With PBEsol+D3(BJ), we obtain for Cs4SeS4 [#215] a CBM effective mass of 2.80 m_0. Calculations on SbO2 [Pmmn] with PBE yield a volume per atom of 17.0 Å³/atom. In the lab, SbO2 (Pna21) shows a volume of 12.90 Å³/atom (diffraction). With r²SCAN+rVV10, we obtain for SbAs3S6 [#7] (gap: HSE06, wavelength: 589, thickness: 500) a calculated Kane energy parameter of the lowest vertical band-to-band transition of 0.00 eV. With r2SCAN, we obtain for PdK2H2 [#139] a formation energy per atom of -0.31 eV/atom. Calculations on TiMg2B6 [#191] with PBE yield a density of 3.25 g cm⁻³, a formation energy ΔE_cp relative to the most competing phases of 35 meV/atom, a cohesive energy (E_coh) of 5.49 eV/atom and a N(E_F) of 0.23 per eV per atom. With PBE+D3(BJ), we obtain for a 2D form of SnTiS2Se2 [#10] (1 layer) a cleavage energy E_cl of 0.41 J m⁻². With r²SCAN+rVV10, we obtain for K2UO5 [#71] a magnetic moment of 0.00 μB/atom. With HSE06, we obtain for BaMgSbF [P4/nmm] a calculated E_g (direct) of 1.75 eV. Calculations on Sn7Ge [P-43m] with WC yield a D(E) averaged from about 0.4 eV below to about 0.4 eV above E_F of 0.096 states/eV per atom. With r²SCAN+rVV10, we obtain for GdSBr [Pmmn] a largest atom-resolved magnetic moment of 6.96 Bohr magnetons, a net magnetization of 0.00 T and an energy gain of the FM state over the most stable alternative spin configuration of -4 meV per magnetic atom. Calculations on NaCl-type LaSb with PBE (remark: doubtful) yield a D(E) averaged from about 0.2 eV below to about 0.2 eV above E_F of 0.127 states/eV per atom. Calculations on Nb with PBEsol yield a bulk modulus K of 181 GPa. As measured, Nb (Im-3m) has a bulk modulus of 171.8 GPa (bcc, single crystal). With r2SCAN, we obtain for Rh3LaGe2 [#191] a density of 9.38 g cm⁻³, a cohesive energy (E_coh) of 5.56 eV/atom and a N(E_F) of 0.25 per eV per atom. With r2SCAN, we obtain for AlTa4C3 MAX phase a density of 12.76 g cm⁻³, a formation energy ΔE_cp relative to the most competing phases of 2 meV/atom and a N(E_F) of 0.35 per eV per atom. Experimentally, AlTa4C3 (P63/mmc) has a density of 13.2 g/cm³ (β, 413 MAX phase). With r2SCAN, we obtain for Cu7O8 [#10] (remark: the magnetic order is undecided) a magnetic moment of 0.17 μB/atom. With r²SCAN fit to orders, we obtain for chalcopyrite FeAgSe2 (transition: Néel) a Néel temperature in the mean-field approximation from a fit to the energies of magnetic configurations of 1484 K and a Curie-Weiss temperature from energy mapping of -2017 K. Calculations on AlInS2 [#140] with r²SCAN+rVV10 yield a density of 3.83 g cm⁻³, a cohesive energy (E_coh) of 4.15 eV/atom and a N(E_F) of 0.014 per eV per atom. Calculations on HfGeN2 [#160] with rVV10 yield a formation energy per atom of -0.55 eV/atom. With the Bethe-Salpeter equation (on r²SCAN's bands), we obtain for NaSnSO4F [#2] a S_1 exciton binding energy (BSE) of 1.085 eV, a splitting between the lowest singlet and the lowest bright exciton of 0.000 meV, an E(first non-dark singlet) − E(S_1) of 0.000 meV, a total oscillator strength per unit volume of the lowest-energy bright exciton of 3.80 per nm³, a first bright exciton's oscillator strength in its most strongly absorbed polarisation of 11.4 per nm³ and a ΔE_ST of 693.3 meV. Calculations on rocksalt TaC (+1.6% biaxial strain in the (001) plane, other dimensions held) with LDA yield a D(E) averaged from about 0.2 eV below to about 0.2 eV above E_F of 0.323 states/eV per atom, a Fermi-surface average of v_F of 9.361 10⁵ m/s, an intraband plasma frequency ω_p (isotropic average) of 8.139 eV, an intraband plasma energy for polarisation parallel to the basal plane of 8.124 eV, an intraband plasma energy for polarisation parallel to the c axis of 8.170 eV and a direction-averaged ρλ of 7.027 10⁻¹⁶ Ω m². Experimentally, unstrained TaC (Fm-3m) has a plasma energy of 7.9 eV (fit to optical phase data). With HSE06, we obtain for InCsO2 [#122] a calculated E_g (direct) of 3.41 eV. Calculations on ReMoS4 [#187] with rVV10 yield a DOS(E_F) of 0.891 states/eV per atom. With r²SCAN+U fit to orders, Monte Carlo, we obtain for CrSrO2 [#123] (transition: Néel) a Néel temperature T_N from a fit to the energies of magnetic orderings of 544 K. Calculations on layered hexagonal MoMgN2 (-1% biaxial strain in the (0001) plane) with PBEsol yield a strain-induced change in total energy of 4.416 meV/atom and a mean biaxial stress (tension positive) of -7.292 GPa.